Calculated properties

[DFT (r2SCAN)] orthorhombic MgMoO4 (Cmcm): electronic permittivity = 3.23, ionic permittivity = 3.65, refractive index = 1.80, birefringence = 0.039, reflectance below the gap = 0.081, electronic polarisability = 8.00 Å³ per formula unit; vs observed: MgMoO4 (C2/m): refractive index = 1.83 (powder, at 589 nm, middle principal value, grain immersion in white light)
[DFT (r2SCAN)] trigonal Li2SiF6 (P321): electronic permittivity = 1.93, ionic permittivity = 4.12, refractive index = 1.39, birefringence = 0.007, reflectance below the gap = 0.027, electronic polarisability = 4.90 Å³ per formula unit
[DFT (r2SCAN)] tetragonal Cu2HgO4 (I4_1/amd): electronic permittivity = 8.23, refractive index = 2.87, birefringence = 0.800, reflectance below the gap = 0.233, electronic polarisability = 14.7 Å³ per formula unit, highest polar longitudinal frequency = 671 cm-1
[DFT (r2SCAN)] orthorhombic Hf2ZrN4 (Cmcm): electronic permittivity = 10.7, ionic permittivity = 48.5, refractive index = 3.28, birefringence = 0.456, reflectance below the gap = 0.283, electronic polarisability = 15.3 Å³ per formula unit